Computed values

r2SCAN predicts that Ca2AuP (space group Amm2, #38) has an E_hull of 69 meV atom⁻¹, a cohesive energy per atom of 3.80 eV/atom, an electronic DOS g(E_F) of 0.13 per eV per atom, an unenhanced Sommerfeld coefficient γ of 1.24 mJ/(mol K²), a density of 5.43 g/cm3 and a ΔE_f with SOC of -1.058 eV/atom.
r2SCAN predicts that TiCrCo2 (space group P4/mmm, #123) has an E_hull of 5 meV atom⁻¹, a cohesive energy per atom of 4.60 eV/atom, an electronic DOS g(E_F) of 0.32 per eV per atom, an unenhanced Sommerfeld coefficient γ of 3.04 mJ/(mol K²) and a density of 7.28 g/cm3.
r2SCAN gives Ca3Ni2 (space group Cmmm) an E_hull of 54 meV atom⁻¹, a cohesive energy per atom of 3.16 eV/atom, an electronic DOS g(E_F) of 0.61 per eV per atom, an unenhanced Sommerfeld coefficient γ of 7.15 mJ/(mol K²) and a density of 3.09 g/cm3.
r2SCAN predicts that Fe3Zn10 (space group Fmm2, #42) has an E_hull of 4 meV atom⁻¹, a cohesive energy per atom of 2.23 eV/atom, an electronic DOS g(E_F) of 0.32 per eV per atom, an unenhanced Sommerfeld coefficient γ of 9.9 mJ/(mol K²) and a density of 7.73 g/cm3.
r2SCAN predicts that ScHf3Zr4N8 (space group R-3m, #166) has an E_hull of 31 meV atom⁻¹, a cohesive energy per atom of 7.23 eV/atom, an electronic DOS g(E_F) of 0.31 per eV per atom, an unenhanced Sommerfeld coefficient γ of 11.5 mJ/(mol K²), a density of 9.31 g/cm3 and a ΔE_f with SOC of -1.971 eV/atom.
r2SCAN gives YMg3Cu3 (space group P6_3/m, #176) an E_hull of 59 meV atom⁻¹, a cohesive energy per atom of 3.10 eV/atom, an electronic DOS g(E_F) of 0.44 per eV per atom, an unenhanced Sommerfeld coefficient γ of 7.21 mJ/(mol K²) and a density of 4.53 g/cm3.
r2SCAN predicts that L12 La3In (space group Pm-3m) has an E_hull of 6 meV atom⁻¹, a cohesive energy per atom of 3.93 eV/atom, an electronic DOS g(E_F) of 1.19 per eV per atom, an unenhanced Sommerfeld coefficient γ of 11.24 mJ/(mol K²) and a density of 6.73 g/cm3.
r2SCAN predicts that Ti2CuZn6 (space group Cmmm, #65) has an E_hull of 99 meV atom⁻¹, a cohesive energy per atom of 2.59 eV/atom, an electronic DOS g(E_F) of 0.48 per eV per atom, an unenhanced Sommerfeld coefficient γ of 10.26 mJ/(mol K²) and a density of 6.97 g/cm3.
r2SCAN+rVV10 gives Bi2Ge3Te6 (space group R3m, #160) an E_hull of 58 meV atom⁻¹, a cohesive energy per atom of 3.05 eV/atom, an electronic DOS g(E_F) of 0.10 per eV per atom, an unenhanced Sommerfeld coefficient γ of 2.4 mJ/(mol K²), a density of 6.93 g/cm3 and a ΔE_f with SOC of -0.088 eV/atom. When Bi2Ge3Te6 (R3m) is measured, the density is 7.15 g/cm³ (directly measured density). When Bi2Ge3Te6 (R-3m) is measured, the formation enthalpy is -266.9 kJ/mol (powder, 298 K, EMF of concentration cells).
r2SCAN gives NbNi12Zn3 (space group P4/mmm, #123) an E_hull of 14 meV atom⁻¹, a cohesive energy per atom of 4.33 eV/atom, an electronic DOS g(E_F) of 0.56 per eV per atom, an unenhanced Sommerfeld coefficient γ of 21.1 mJ/(mol K²) and a density of 9.15 g/cm3.
r2SCAN predicts that Sr3Ag8In3 (space group C2/m) has an E_hull of 30 meV atom⁻¹, a cohesive energy per atom of 2.82 eV/atom, an electronic DOS g(E_F) of 0.42 per eV per atom, an unenhanced Sommerfeld coefficient γ of 13.9 mJ/(mol K²) and a density of 7.34 g/cm3.
r2SCAN predicts that Sr3Au9Ge2 (space group Pnnm) has an E_hull of 5 meV atom⁻¹, a cohesive energy per atom of 3.71 eV/atom, an electronic DOS g(E_F) of 0.38 per eV per atom, an unenhanced Sommerfeld coefficient γ of 12.3 mJ/(mol K²), a density of 11.95 g/cm3 and a ΔE_f with SOC of -0.574 eV/atom.
r2SCAN predicts that YSnGe (space group Cmcm, #63) has an E_hull of 0.0 meV atom⁻¹, a cohesive energy per atom of 4.43 eV/atom, an electronic DOS g(E_F) of 0.40 per eV per atom, an unenhanced Sommerfeld coefficient γ of 2.82 mJ/(mol K²), a density of 6.50 g/cm3 and a ΔE_f with SOC of -0.681 eV/atom.
r2SCAN+rVV10 predicts that BaSr3Pt (space group Pmn21) has an E_hull of 5 meV atom⁻¹, a cohesive energy per atom of 3.27 eV/atom, an electronic DOS g(E_F) of 0.57 per eV per atom, an unenhanced Sommerfeld coefficient γ of 6.75 mJ/(mol K²), a density of 4.27 g/cm3 and a ΔE_f with SOC of -0.405 eV/atom.
r2SCAN predicts that MnCu4Zn5 (space group P4/mmm, #123) has an E_hull of 19 meV atom⁻¹, a cohesive energy per atom of 2.72 eV/atom, an electronic DOS g(E_F) of 0.28 per eV per atom, an unenhanced Sommerfeld coefficient γ of 6.5 mJ/(mol K²) and a density of 8.23 g/cm3.
r2SCAN predicts that PdCu3Al4 (space group P4/mmm, #123) has an E_hull of 37 meV atom⁻¹, a cohesive energy per atom of 4.15 eV/atom, an electronic DOS g(E_F) of 0.18 per eV per atom, an unenhanced Sommerfeld coefficient γ of 3.44 mJ/(mol K²) and a density of 6.35 g/cm3.
r2SCAN+U predicts that Cr2(PO4)3 (space group R-3c) has an E_hull of 81 meV atom⁻¹, an electronic DOS g(E_F) of 0.34 per eV per atom, an unenhanced Sommerfeld coefficient γ of 13.8 mJ/(mol K²) and a density of 3.03 g/cm3.
r2SCAN gives Ca3Cu2Al3 (space group Pnma, #62) an E_hull of 63 meV atom⁻¹, a cohesive energy per atom of 3.34 eV/atom, an electronic DOS g(E_F) of 0.56 per eV per atom, an unenhanced Sommerfeld coefficient γ of 10.64 mJ/(mol K²) and a density of 3.09 g/cm3.
r2SCAN gives La2Ni16Zn (space group R3m, #160) an E_hull of 24 meV atom⁻¹, a cohesive energy per atom of 4.56 eV/atom, an electronic DOS g(E_F) of 1.03 per eV per atom, an unenhanced Sommerfeld coefficient γ of 46.0 mJ/(mol K²) and a density of 8.72 g/cm3.
r2SCAN gives La2Pd5Si3 (space group Cmc21) an E_hull of 90 meV atom⁻¹, a cohesive energy per atom of 5.08 eV/atom, an electronic DOS g(E_F) of 0.58 per eV per atom, an unenhanced Sommerfeld coefficient γ of 13.8 mJ/(mol K²) and a density of 7.77 g/cm3.
r2SCAN predicts that PtCu5 (space group C2/m, #12) has an E_hull of 10 meV atom⁻¹, a cohesive energy per atom of 4.29 eV/atom, an electronic DOS g(E_F) of 0.30 per eV per atom, an unenhanced Sommerfeld coefficient γ of 4.26 mJ/(mol K²), a density of 11.65 g/cm3 and a ΔE_f with SOC of -0.094 eV/atom.
r2SCAN predicts that BaPd3In5 (space group Cmcm, #63) has an E_hull of 53 meV atom⁻¹, a cohesive energy per atom of 3.49 eV/atom, an electronic DOS g(E_F) of 0.42 per eV per atom, an unenhanced Sommerfeld coefficient γ of 8.91 mJ/(mol K²) and a density of 7.91 g/cm3.
r2SCAN gives Ti2FeCu (space group Fm-3m, #225) an E_hull of 53 meV atom⁻¹, a cohesive energy per atom of 4.61 eV/atom, an electronic DOS g(E_F) of 0.70 per eV per atom, an unenhanced Sommerfeld coefficient γ of 6.60 mJ/(mol K²) and a density of 6.43 g/cm3.
r2SCAN gives LaZrSn (space group P4/nmm) an E_hull of 19 meV atom⁻¹, a cohesive energy per atom of 4.96 eV/atom, an electronic DOS g(E_F) of 0.54 per eV per atom, an unenhanced Sommerfeld coefficient γ of 3.84 mJ/(mol K²), a density of 6.57 g/cm3 and a ΔE_f with SOC of -0.668 eV/atom.